We ran DFT (r2SCAN) on Sr3Ca4Mg (space group P4/mmm) and found that its shear modulus of elasticity is 8.8 GPa, its elastic modulus (E) is 22.5 GPa, its Poisson's ratio σ is 0.27, its density ρ is 2.06 g/cm³, its modulus of hydrostatic compression is 16.3 GPa and its universal anisotropy index (5G_V/GR + KV/KR − 6) is 1.1.

When intermetallic Sr₂Mg₇ (space group R3̄m) is calculated with DFT (r2SCAN), the imaginary part of the dielectric constant due to interband transitions at 3 eV is 5.5 and the imaginary part of the dielectric constant due to interband transitions at 5 eV is 1.4.

When CeNiGe (cerium nickel germanide) (space group P6₃/mmc) is calculated with DFT (r2SCAN), the Ce 5d orbital occupancy per atom is 2.4, the DOS-weighted average of E − E_VBM over occupied Ce 5d states is -2.48 eV, the Ce 4f orbital occupancy per atom is 1.1, the DOS-weighted average of E − E_VBM over occupied Ce 4f states is -0.66 eV, the Ni 3d orbital occupancy per atom is 8.8 and the DOS-weighted average of E − E_VBM over occupied Ni 3d states is -1.85 eV.

We ran r²SCAN+rVV10 with HSE06 band edges on a monoclinic MoO₂(010) contact on tetragonal MgF₂(101) (remark: this method failed a lab check: a barrier's change between two metals on one substrate) and found that its electron Schottky barrier is 3.93 eV and its hole Schottky barrier is 5.70 eV.

When Zn vacancy in Mg3ZnO4 (space group Pm-3m) (in the growth that favours it most) is calculated with r²SCAN with HSE06 band edges (remark: further charges may be stable), the defect formation energy ΔHD,q (q = -1, EF = EV) is 3.67 eV and the defect formation energy ΔHD,q (q = -2, EF = EV) is 4.65 eV.

When a vacant Mg site (VMg) in Mg₂B₂₄C (space group P4̄n2) (2c site (0, 0.5, 0.25)) is calculated with r²SCAN with HSE06 band edges (remark: further charges may be stable), the charge-state transition level (-/2-) referenced to the VBM is 0.21 eV and the charge-state transition level (-/2-) under the CBM is 3.18 eV.

We ran DFT (r2SCAN) on intermetallic Y₂Cu₃Zn (space group Fmmm) and found that its imaginary part of the dielectric constant due to interband transitions at 0.5 eV is 67, its imaginary part of the dielectric constant due to interband transitions at 0.75 eV is 63, its imaginary part of the dielectric constant due to interband transitions at 1 eV is 36, its imaginary part of the dielectric constant due to interband transitions at 1.25 eV is 24, its imaginary part of the dielectric constant due to interband transitions at 1.5 eV is 18 and its imaginary part of the dielectric constant due to interband transitions at 2 eV is 7.3.

When Dy₃Mn₃Ga₂Si (dysprosium manganese gallium silicide) (space group P6̄2m) is calculated with DFT (r2SCAN) (remark: 4f moments left out), the d ln M/d ln V is 0.51 and the modulus of hydrostatic compression is 77.9 GPa.

We ran SevenNet-l3i5 (machine-learned potential) on Ag substituting for Co in TiCoSi (space group P-62m) (1 in 9) and found that its substitution energy E_sub is 1.54 eV.

When intermetallic YPt₂In (space group Amm2) is calculated with DFT (r2SCAN), the lightness in the CIE L*a*b* color space is 78, the colour parameter a* is 6, the CIELAB b* is 3 and the colour coordinate C* (CIELAB) is 7.

We ran r²SCAN+rVV10 on hafnium tritelluride (space group P2₁/m) and found that its K0 is 35 GPa. Experimentally, it has a bulk modulus of 45.3 GPa (295 K, high-pressure synchrotron powder diffraction).

We ran NEVPT2 on HgAg₂GeSe₃S (space group Cm) and found that its Co²⁺ ⁴T_1(F) absorption band energy is 0.732 eV and its Co²⁺ ⁴A_2 → ⁴T_1(P) transition energy is 2.34 eV.

When Tl₂NdPmSe₄ (thallium neodymium promethium selenide) (space group P2/m) is calculated with hybrid DFT (HSE06) (remark: 4f levels left out), the calculated bandgap is 1.63 eV.

When hexagonal WC (space group P-6m2) is calculated with DFT (r2SCAN), the density ρ is 15.62 g/cm³, the decomposition energy (negative if stable) is -172 meV atom⁻¹, the cohesive energy of the solid is 7.97 eV per atom and the N(EF) is 0.14 per eV per atom. Experimentally, it has a density of 15.6 g/cm³ (hexagonal) and a cohesive energy of 8.31 eV per atom (hexagonal, atomization energy from thermochemical data at 298 K).

We ran DFT-PBEsol on Ca2Sn3 (space group Immm) and found that its calculated bandgap is 0.00 eV.

We ran DFT (r2SCAN) on intermetallic Li₂PtGa₂ (space group R3̄m) and found that its absorption cross section per unit volume of a small sphere in water from 400 to 700 nm is 24 μm²/μm³ and its absorption cross section per unit volume of a small sphere in water from 700 to 1350 nm is 5.5 μm²/μm³.

We ran rVV10 on gallium trichloride (space group R3̄) (pressurized to 3 GPa) and found that its volume per atom is 21.1 Å³/atom. In experiments on GaCl3 (C2/m) at ambient pressure, the volume is 29.31 Å³/atom (diffraction).

When p-type carriers in SrAl₂P₄O₁₄ (space group P1̄) is calculated with HSE06 + SOC (remark: The holes are so heavy that they may hop rather than move in bands, which the calculation assumes), the S (600 K, doping 1e+18 cm⁻³) is 797 uV/K, the S (600 K, doping 1e+19 cm⁻³) is 599 uV/K, the S (600 K, doping 1e+20 cm⁻³) is 400 uV/K and the S (600 K, doping 1e+21 cm⁻³) is 204 uV/K.

We ran r²SCAN+rVV10 on Ba₂BSe₄ (space group P2₁/m) and found that its volume per atom is 27.4 Å³/atom.

We ran HSE06 + SOC on In0.25Ga0.75As0.75Sb0.25/In0.0625Al0.625Ga0.3125As0.4375Sb0.5625 on InP(001) and found that its conduction band step from the first layer to the second layer is 0.823 eV, its valence band step from the second layer to the first layer is 0.0892 eV, its calculated energy gap of the first layer is 0.534 eV and its calculated energy gap of the second layer is 1.45 eV.

When intermetallic Ga₄Sn (space group C2/m) is calculated with DFT (r2SCAN), the N(EF) including spin-orbit coupling is 0.31 per eV per atom.

We ran DFT (r2SCAN) on Ni₃AlSi₂ (nickel aluminum silicide) (space group P3̄m1) and found that its lightness in the CIE L*a*b* color space is 80, its colour parameter a* is -2, its CIELAB b* is 7 and its colour coordinate C* (CIELAB) is 7.

When PrDyCrN₄ (praseodymium dysprosium chromium nitride) (space group P2₁/m) is calculated with DFT (r2SCAN) (remark: 4f levels left out), the energy above hull (E_hull) is 34 meV atom⁻¹ and the density ρ is 6.91 g/cm³.

When SrCaAl₄O₈ (strontium calcium aluminum oxide) (space group F4̄3m) is calculated with MACE-MPA-0 (machine-learned potential), the K0 is 158 GPa.